Simulation summary

With r²SCAN+rVV10, we obtain for Sb2As [P-3m1, #164] a magnetization M of 0.00 μ_B/atom.
Calculations on LiNp4O12 [P-1] with r²SCAN yield a magnetization M of 0.06 μ_B/atom.
Calculations on Ir2Co7Ni [P3m1] (at 5 GPa) with r²SCAN yield a magnetization M of 1.43 μ_B/atom.
With r²SCAN+U, we obtain for CaMn6SiO12 [I41/acd] a magnetization M of 1.20 μ_B/atom.
With r²SCAN, we obtain for Sc4ZnC2S [P-6m2] a magnetization M of 0.00 μ_B/atom.
With r²SCAN, we obtain for Ti5Si3 [P63/mcm, #193] a magnetization M of 0.00 μ_B/atom.
With HSEsol, we obtain for Cr3Si [Pm-3n] (remark: in its own antiferromagnetic order) a magnetization M of 0.00 μ_B/atom.
Calculations on SrPdO3 [Cmcm] with r²SCAN+rVV10 yield a magnetization M of 0.00 μ_B/atom.
With HSEsol, we obtain for Mn2SiGe [P21, #4] a magnetization M of 1.19 μ_B/atom. As measured, MnSi0.5Ge0.5 (alloy, B20 cubic chiral, P213) has a saturation moment per atom of 0.5 μB (high-field magnetization).
Calculations on CoNi4 [I4/m] with r²SCAN yield a magnetization M of 0.95 μ_B/atom.
Calculations on Y6Si2Bi [Immm] with r²SCAN yield a magnetization M of 0.00 μ_B/atom.
With r²SCAN, we obtain for MgTi4Zn5 [P4/mmm] a magnetization M of 0.00 μ_B/atom.
Calculations on Ni8N [Fm-3m, #225] with HSE06 yield a magnetization M of 0.58 μ_B/atom.
Calculations on FeGe2 [I4/mcm, #140] with optB88-vdW (remark: in its own antiferromagnetic order) yield a magnetization M of 0.00 μ_B/atom.
Calculations on Au2Pd6Mn [C2/m, #12] with r²SCAN yield a magnetization M of 0.61 μ_B/atom.
Calculations on Al3Co4W [I4/mmm, #139] (lattice fixed to that of WRu4Al3) with HSE06 yield a magnetization M of 0.57 μ_B/atom.